[r2SCAN with HSE06 band edges] CdSO₄·H₂O [#14], oxygen vacancy defect (Vac(O)), Wyckoff 4e, fractional coordinates (0.28, 0.1, 0.23), defect formation energy minimized over allowed chemical potentials (remark: further charges may be stable): formation energy with Fermi level in mid gap = 2.09 eV
[HSE06+D3(BJ)] CrSiTe₃ [#148], uniaxial strain ∥ [11̄00]: +2.4%: largest spin moment on one atom = 3.377 μB [experimental value: unstrained CrSiTe3 (rhombohedral van der Waals layered, R-3): ordered moment = 2.8 μB (single crystal, for Cr, 2 K, isothermal magnetization)]
[r2SCAN+D3(BJ)-ATM] TiZnAl [#194]: volume = 15 Å³ per atom
[r2SCAN+rVV10] CuGeS3 [P21/m]: rms displacement along one axis at 298 K (Cu) = 0.129 Å, rms displacement along one axis at 298 K (Ge) = 0.108 Å, rms displacement along one axis at 298 K (S) = 0.122 Å
[r2SCAN meta-GGA] Bi3Ti3O11 [Pn-3], (110) surface: surface energy = 0.8 J/m²
[r2SCAN+DMFT at 600 K] FeInTh₂AsO₅ [#11], double counting: following, bands: r2scan, kelvin: 600: magnetic ions' share of the states at the poorer edge of the gap by DMFT, taken as 0 if there is no gap or a wide band sets it = 0.00 %
[r2SCAN meta-GGA] MgHfAu₂ [#225], in the MgHfPd₂ lattice: mean distance to the nearest neighbour = 2.800 Å, mean distance from the Au site to its 8 nearest neighbours = 2.800 Å
[r2SCAN with HSE06 band edges] In₃AlO₆ [#148], substitutional fluorine impurity at the oxygen site (F(O)), 18f lattice site located at 0.02, 0.2, 0.4 (remark: further charges may be stable): transition level above valence band (+1/0) = 3.31 eV, transition level below conduction band (+1/0) = 0.03 eV
[r2SCAN meta-GGA] TiNbPt₂ [#65]: states at the Fermi level per eV per atom of its element (Ti 3d) = 0.67, states at the Fermi level per eV per atom of its element (Nb 4d) = 0.89, states at the Fermi level per eV per atom of its element (Pt 5d) = 0.25
[r2SCAN meta-GGA] Y2AuZn [P4/mmm]: mean Bader charge (Y) = 1.61 e, mean Bader charge (Au) = -1.84 e, mean Bader charge (Zn) = -1.38 e
[r2SCAN+rVV10] C₁₆H₁₇BrN₂O₄ [#2]: energy above hull = 257 meV/atom, cohesive energy = 4.85 eV/atom, density = 1.67 g/cm³
[r2SCAN meta-GGA] Y₂FeSi₄ [#38]: elastic constant (C11) = 202 GPa, elastic constant (C12) = 39.0 GPa, elastic constant (C13) = 65.6 GPa, elastic constant (C22) = 190 GPa, elastic constant (C23) = 43.7 GPa, elastic constant (C33) = 101 GPa
[r2SCAN meta-GGA] AgAlSiS₄ [#82], biaxial ε_∥ = +1%, (001) plane: volume = 22 Å³ per atom
[r2SCAN meta-GGA] Mg4Pd3 [R-3]: states at the Fermi level = 0.31 per eV per atom
[r2SCAN+rVV10] K3Pb2NpTe6 [C2/m]: elastic constant (C44) = 19.7 GPa, elastic constant (C55) = 19.5 GPa, elastic constant (C66) = 14.9 GPa, elastic constant (C15) = -9.1 GPa, elastic constant (C25) = 9.7 GPa, elastic constant (C35) = 0.4 GPa
[r2SCAN meta-GGA] Cr4InAlC2 [P-6m2]: interband ε2 (3 eV) = 16, interband ε2 (5 eV) = 13
[r2SCAN meta-GGA] Zn₂Sn₂AsP₃ [#5], at 300 kelvin: median free path (heat carriers) = 510 nm, median speed (heat carriers) = 2.8 km/s, median lifetime (heat carriers) = 170 ps
[r2SCAN meta-GGA] Ni₅SiAs [#123]: elastic constant (C11) = 288 GPa, elastic constant (C12) = 133 GPa, elastic constant (C13) = 181 GPa, elastic constant (C33) = 245 GPa, elastic constant (C44) = 107 GPa, elastic constant (C66) = 79.6 GPa
[r2SCAN meta-GGA] Mg₈PtGa₂ [#12]: resistivity times mean free path along worst axis = 21.0 ×10⁻¹⁶ Ω m²
[r2SCAN+rVV10] GdInBr₆ [#5]: electrons per atom (filled shells, Gd 5d) = 1.7, electrons per atom (filled shells, Gd 4f) = 7.1, band centre from the valence band top (filled shells, Gd 4f) = -3.76 eV, electrons per atom (filled shells, In 5s) = 0.9, band centre from the valence band top (filled shells, In 5s) = -5.49 eV, electrons per atom (filled shells, In 5p) = 1.5
[GGA-PBEsol] TaNb₆Ag [#200]: lowest optical phonon at the zone centre (negative if imaginary) = 93.97 cm⁻¹
[GGA-PBEsol] Ti₂FeCoSb₂ [#160]: transverse speed of sound in a polycrystal = 2.821 km/s, elastic Debye temperature = 368.6 K
[AM05] Sb₄SeTe₅ [#44], (100) face, 8.7 Å thick film (remark: doubtful: it includes the strain energy of another functional's geometry): surface energy = 0.2 J/m²
[r2SCAN+rVV10] Au₂SbF₈ [#12]: field gradient Vzz (Sb) = 24.8 ×10²¹ V/m², field gradient's asymmetry (Sb) = 0.08, quadrupole coupling size (Sb) = 326 MHz, highest NQR line (Sb) = 97.6 MHz
[r2SCAN meta-GGA] Sc2HfZn8 [C2/m]: calculated band gap with spin-orbit coupling = 0.00 eV
[HSE06 hybrid DFT] yavapaiite-type BaGe(PO4)2 [C2/m], Tb on Ba's site (remark: 4f levels left out): transition level above valence band (+1/-1) = 4.35 eV, transition level below conduction band (+1/-1) = 2.19 eV
[GGA-PBEsol] Y2PtAl [Amm2]: lowest optical phonon at the zone centre (negative if imaginary) = 88.07 cm⁻¹
[r2SCAN+rVV10 with HSE06 band edges] Cu₂CdGeTe₃S [#8], substitutional fluorine impurity at the tellurium site (F(Te)), Wyckoff site 2a, (x, y, z) = (0.63, 0, 0.19), atomic chemical potentials minimizing the defect formation energy: formation energy with Fermi level at valence band top (charge +1) = 1.13 eV, formation energy with Fermi level at valence band top (charge -1) = 2.05 eV
[r2SCAN meta-GGA] Cu₉Zn₂Ge [#123]: volume = 12 Å³ per atom
[r2SCAN meta-GGA] CuZnGa₄ [#140]: interband ε2 (0.5 eV) = 88, interband ε2 (0.75 eV) = 82, interband ε2 (1 eV) = 75, interband ε2 (1.25 eV) = 85, interband ε2 (1.5 eV) = 64, interband ε2 (2 eV) = 38
[r2SCAN+U and HSE06] Mg30ZnNiO32 [P4/mmm]: strongest infrared line = 396 cm-1, strongest infrared line's intensity = 21007 km/mol, total infrared intensity = 38048 km/mol, highest polar longitudinal frequency = 714 cm-1
[r2SCAN meta-GGA] ZrTiAl₂ [#123]: quadrupole coupling size (Ti) = 17.0 MHz, highest NQR line (Ti) = 3.64 MHz, field gradient Vzz (Al) = -2.42 ×10²¹ V/m², field gradient's asymmetry (Al) = 0.00, quadrupole coupling size (Al) = 8.57 MHz, highest NQR line (Al) = 2.57 MHz